Computed values

crystal & symmetry & case & theory & result & observed \\
\hline
rhombohedral ThPu₂C₂ & R3̄m & - & r²SCAN & PDOS(EF) of thorium 6d orbitals per eV per atom of Th 0.85; PDOS(EF) of thorium 5f orbitals per eV per atom of Th 0.21; PDOS(EF) of plutonium 6d orbitals per eV per atom of Pu 0.40; PDOS(EF) of plutonium 5f orbitals per eV per atom of Pu 2.19; PDOS(EF) of carbon 2p orbitals per eV per atom of C 0.14 & - \\
YTa3O6 & P-62m & - & r²SCAN & atomic volume 12.7 A^3/atom & - \\
YScAgIn & F-43m & - & r²SCAN & elastic constant C11 105 GPa; elastic constant C12 58.2 GPa; elastic constant C44 42.0 GPa & - \\
Pd2TeSe2 & P21/m & - & r²SCAN & dNN(Se–Se) 2.50 Å; dNN(Pd–Se) 2.54 Å; dNN(Pd–Te) 2.66 Å & - \\
monoclinic Ca₃CuSi₃ & C2/m & - & r²SCAN & color coordinate L* 72; a* -2; CIE 1976 b* coordinate -4; chroma in the CIE L*a*b* colour space 4 & - \\
monoclinic BiCu(PO₄)₂ & P2₁/m & - & r²SCAN+U & Cu spin moment magnitude (with SOC) 0.74 Bohr magnetons & - \\
trigonal Al₂TaC₃ & P3̄m1 & - & rev-vdW-DF2 & electronic DOS in a window of about ±0.2 eV centered on the Fermi energy 0.299 states/eV per atom & - \\
body-centered cubic vanadium & - & - & MN15-L & electronic DOS in a window of about ±0.4 eV centered on the Fermi energy 1.545 states/eV per atom & - \\
hexagonal Y₃Mg₃PdZn₂ & P6̄2m & - & r²SCAN & ΔHf -0.43 eV atom⁻¹ & - \\
Sc2AgZn & Cmcm & - & HISS & electronic DOS in a window of about ±0.2 eV centered on the Fermi energy 0.442 states/eV per atom & - \\
tetragonal ordered Mg₀.₂₅Cd₀.₇₅S & I4̄2m & - & r²SCAN & atomic volume 24.6 A^3/atom & - \\
orthorhombic HfCoNiPt & Pmmm & - & r²SCAN & d ln μ/d ln V of the magnetic moment μ 1.53; bulk modulus under hydrostatic loading 209 GPa & - \\
tetragonal Ag₅BiF₈ & I4̄m2 & electrons & r²SCAN+SOC & absolute Seebeck coefficient S(T = 300 K) at doping level N = 1e+18 cm⁻³ -590 uV/K; absolute Seebeck coefficient S(T = 300 K) at doping level N = 1e+19 cm⁻³ -392 uV/K; absolute Seebeck coefficient S(T = 300 K) at doping level N = 1e+20 cm⁻³ -197 uV/K; absolute Seebeck coefficient S(T = 300 K) at doping level N = 1e+21 cm⁻³ -49 uV/K & - \\
monoclinic C₂H₉GaN₂ & Cc & - & r²SCAN+rVV10 & occupation n_4p per Ga atom 1.5; occupied Ga 4p band center relative to the valence band maximum -2.75 eV; occupation n_2p per C atom 3.1; occupied C 2p band center relative to the valence band maximum -5.63 eV & - \\
tetragonal LiSr₂Pt₄Ge₃ & P4̄m2 & - & r²SCAN & ħω_p (intraband, unscreened) 4.25 eV; smallest principal Drude plasma energy ħω_p 3.46 eV; lowest plasmon energy 13.21 eV; localized surface plasmon resonance quality factor −ε1/ε2 at 633 nm 0.63; solar-weighted absorptance of an optically thick sample 41 %; visible light transmittance of a 10 nm film 46 % & - \\
monoclinic La₂CrO₆(310) surface & C2/c & on: anion & r²SCAN+U & H adsorption energy at an anion site -1.32 eV & - \\
monoclinic Cs₂GeS₃ & C2/m & - & r²SCAN+rVV10 shifted to the HSE06 gap & n∞ 1.95; electronic contribution to the dielectric constant 3.80; refractive index at 589 nm 2.01; long-wavelength birefringence 0.114; birefringence at a wavelength of 589 nm 0.135; Abbe value 21 & - \\
trigonal HgVSbCl₆ & P312 & - & r²SCAN+U+rVV10 & magnetization 0.078 T & - \\
cubic perovskite strontium germanate & - & P = 10 GPa & WC & theoretical direct band gap 1.579 eV & SrGeO3 (cubic perovskite, Pm-3m) at ambient pressure: smallest direct gap 3.5 eV \\
Sc2YGaN4 & C2/m & - & r²SCAN & harmonic average of the effective mass of holes over crystal directions 0.466 m_e & - \\
rhombohedral Pd₃ZnSb₈ & R3̄ & - & r²SCAN & EFG Vzz (Pd) -1.91 ×10²¹ V/m²; EFG asymmetry parameter η at the Pd site 0.17; abs(CQ) for Pd 30.5 MHz; highest NQR transition frequency for Pd 9.10 MHz & - \\
Ba2Pt3ZnGa4 & P-4m2 & - & r²SCAN & ⟨V_Bader⟩(Ba) 24.4 Å3; ⟨V_Bader⟩(Pt) 26.7 Å3; ⟨V_Bader⟩(Zn) 17.5 Å3; ⟨V_Bader⟩(Ga) 16.5 Å3 & - \\
SrSb₂O₆(101̄2) with a Sc₂S₃(001) overlayer & - & - & r²SCAN+rVV10 & separation work 0.87 J m⁻²; smallest cross-interface atomic separation 1.89 Å; dipole potential step across the interface -0.07 eV & - \\
clinoenstatite (magnesium metasilicate) & P2₁/c & Mg_Si, on the 4e position, fractional coordinates 0.05, 0.16, 0.82 & r²SCAN with HSE06 band edges & trap level Et − Ev (+2/+1) 0.33 eV; trap depth Ec − Et (+2/+1) 6.39 eV; trap level Et − Ev (−1/−2) 2.94 eV; trap depth Ec − Et (−1/−2) 3.78 eV & - \\
monoclinic Bi₃ScSe₆ & P2₁/m & electrons & HSE06+SOC & maximum PF/τ at room temperature 6.7 ×10¹⁰ W/(m K² s); maximum PF/τ at 600 K 11 ×10¹⁰ W/(m K² s); maximum PF/τ at 900 K 13 ×10¹⁰ W/(m K² s) & - \\
Rh2MoO6 & P42/mnm & (001) surface, 4.5 Å film & GGA-PBEsol & theoretical bandgap energy 0.00 eV & - \\
monoclinic SrY₃Si₄ & Cm & - & PET-OMAD-S (machine-learned potential) & ΔHf -0.77 eV atom⁻¹ & - \\
C5H4LiNO3S & P-1 & - & r²SCAN+rVV10 & m*_DOS (electrons) 9.0 m_e; 300 K effective density of conduction-band states NC 6.8e+20 cm⁻³; gap to the next-higher conduction band 0.00 eV; hole effective mass 26 m_e; hole density-of-states effective mass 15 m_e; Nv at room temperature 1.5e+21 cm⁻³ & - \\
cubic BAs & F-43m & +2% uniaxial strain along [001] & evGW0@r²SCAN & theoretical direct band gap 4.179 eV & unstrained BAs (F-43m): smallest direct gap 4.12 eV (298 K, ellipsometry) \\
C12H16Cl2N4Ni & P21/c & - & r²SCAN+rVV10 & dNN(N–H) 1.02 Å; dNN(H–C) 1.08 Å; dNN(C–C) 1.39 Å; dNN(N–Ni) 2.08 Å; dNN(H–Cl) 2.22 Å & - \\
monoclinic Ag₆Zn₂Ga & C2/c & - & r²SCAN & EFG Vzz (Zn) 0.88 ×10²¹ V/m²; EFG asymmetry parameter η at the Zn site 0.28; abs(CQ) for Zn 2.59 MHz; highest NQR transition frequency for Zn 0.765 MHz; EFG Vzz (Ga) -1.39 ×10²¹ V/m²; EFG asymmetry parameter η at the Ga site 0.51 & - \\
triclinic K₅NaNi₅(P₂O₇)₄ & P1 & - & Meep, on r²SCAN+U with the gap of HSE06 & WGP extinction ratio at 193 nm 2.1 dB; WGP transmission T (λ = 193 nm) 83 % & - \\